Computed values

HSE06 hybrid DFT gives a (110)-oriented surface of Ag₅Zr₃ [P4/mmm] (9.4 Å film) (remark: doubtful: it includes the strain energy of another functional's geometry) a specific surface energy of 1.26 J/m².
r2SCAN+rVV10 predicts that Cs2NaAlSb2 [Ibam] has a second-order elastic constant C44 of 5.1 GPa, a second-order elastic constant C55 of 16.2 GPa and a second-order elastic constant C66 of 4.8 GPa.
r2SCAN meta-GGA predicts that the 189Os Mössbauer parameters of OsCuRaO₅ [C2/c] has an Os isomer shift relative to a ¹⁸⁹Ir source of -1.14 mm/s.
DFT (PBEsol) gives Pt₃SrC [P4mm] a B0 of 168 GPa.
r2SCAN+rVV10 predicts that Ag₂Y₂TeSe₃ [Cm] has an Ag–Se nearest-neighbor distance of 2.73 Å, an Ag–Te nearest-neighbor distance of 2.79 Å and an Y–Se nearest-neighbor distance of 2.83 Å.
HSE06 hybrid DFT gives Pb₂HfSiO₈ [I4̄m2] a theoretical minimum direct band gap of 2.428 eV.
vdW-DF2 predicts that AlSc₄SeS₂ [P2/m] has a cell volume per atom of 20.9 A^3/atom.
r2SCAN meta-GGA gives O substituting for H (12-fold site) in Ba₂H₃Br [P3̄m1] (8.33% O) a unit-cell parameter a of 4.427 Å, a lattice parameter c of 7.677 Å, an average nearest-neighbor distance at the 12-coordinate dopant site of 2.865 Å and a relative change in volume per atom of -0.634 %.
r2SCAN meta-GGA predicts that La2Ni3GaSi4 [P-4m2] has a plasma energy of 4.37 eV, an RMS Fermi velocity of 5.74 ×10⁵ m/s, an electrical resistivity times electron MFP of 15.3 ×10⁻¹⁶ Ω m², a minimum plasma frequency of 2.31 eV, a Drude plasma energy (maximum over directions) of 5.10 eV and a ρλ along the most favorable axis of 11.5 ×10⁻¹⁶ Ω m².
r2SCAN meta-GGA gives Ga₃Ca₃Ge₂ [Cmcm] an avg. Bader charge (Ca) of 1.38 e, an avg. Bader charge (Ga) of -0.58 e and an avg. Bader charge (Ge) of -1.20 e.
HSE06 + SOC gives electron carriers in Ba₂GeTe₂Se₂ [P2₁/m] a Seebeck coefficient at 300 K and a carrier concentration of 1e+18 cm⁻³ of -524 μV K⁻¹, a Seebeck coefficient at 300 K and a carrier concentration of 1e+19 cm⁻³ of -327 μV K⁻¹, a Seebeck coefficient at 300 K and a carrier concentration of 1e+20 cm⁻³ of -135 μV K⁻¹ and a Seebeck coefficient at 300 K and a carrier concentration of 1e+21 cm⁻³ of -25 μV K⁻¹.
HSE06 hybrid DFT predicts that Al₃PdSr [I4mm] (+3.38% shear strain between [001] and [110]) has a lowest optical phonon frequency at Γ (imaginary shown as negative) of 104.3 cm^-1.
r2SCAN+rVV10 predicts that cubic NaF(100) on top of tetragonal BaTiO₃(100) has an ideal work of separation (W_sep) of 0.697 J/m², a shortest distance across the interface of 2.10 Å and a dipole-induced potential shift at the interface of -1.44 eV.
HSE06 hybrid DFT predicts that O on P's site next to interstitial H in zinc-blende InP [F-43m] (remark: O_P–H_i(0) has rearranged away from the named sites) has a net spin moment at charge 0 of 0 Bohr magnetons.
r2SCAN shifted to the HSE06 gap + SOC gives CaAsO2I [P21/m] a lowest photon energy with direct absorption coefficient α_dir ≥ 1 μm⁻¹ of 4.24 eV, a theoretical E_onset − Eg of 0.66 eV, a lowest photon energy with direct absorption coefficient α_dir ≥ 10 μm⁻¹ of 4.48 eV, an α at 589 nm (direct transitions only) of 0.00 per μm and a η_max of an ideal 0.5 μm thick solar cell (direct transitions only) of 0.0 %.
r2SCAN+rVV10 gives ReKH₂Br₈ [P1̄] an enthalpy of formation of -0.58 eV/atom.
r2SCAN+rVV10 gives monolayer SnS on Ga(010) (remark: the sheet didn't stay whole) a work per unit area to rigidly separate the interface of 0.966 J/m², an interface distance d of 2.639 Å, a WF of the contact of 4.860 eV and a VL shift on addition of the two-dimensional layer of -0.792 eV.
HSE06 hybrid DFT predicts that C₁₁H₁₄N₂O₄ [P1̄] has a theoretical E_gap of 2.78 eV.
r2SCAN meta-GGA gives Pd₁₅HfY₄ [P4/mmm] an average volume of yttrium atoms by Bader partitioning of 13.2 Å³, an average volume of hafnium atoms by Bader partitioning of 12.5 Å³ and an average volume of palladium atoms by Bader partitioning of 18.2 Å³.
Experiment gives CsSnCl3 (Pm-3m) a band gap of 2.83 eV (cubic perovskite, powder, 300 K, UV-visible diffuse reflectance). DFT-LDA predicts that cubic cesium tin chloride has a theoretical E_gap of 0.24 eV.
r2SCAN meta-GGA gives Ta3VCo2 [Fmm2] (+1% uniaxial strain along [001]) a maximum first-shell Co–neighbour separation r_max of 2.585 Å and a mean lateral strain ε_lat of -0.391 %.
r2SCAN meta-GGA predicts that Pt6GaAl [P4/mmm] has an avg. Bader charge (Pt) of -0.53 e, an avg. Bader charge (Ga) of 0.97 e and an avg. Bader charge (Al) of 2.20 e.
DFT (PBEsol) gives SnCd₅S₄Se₂ [P3̄m1] a lowest optical phonon frequency at Γ (imaginary shown as negative) of 38.25 cm^-1.
r2SCAN meta-GGA gives Hg₂Ag₂RbF₇ [Immm] a hole effective mass along [010] of 0.84 mₑ and a hole effective mass along a of 3.3 mₑ.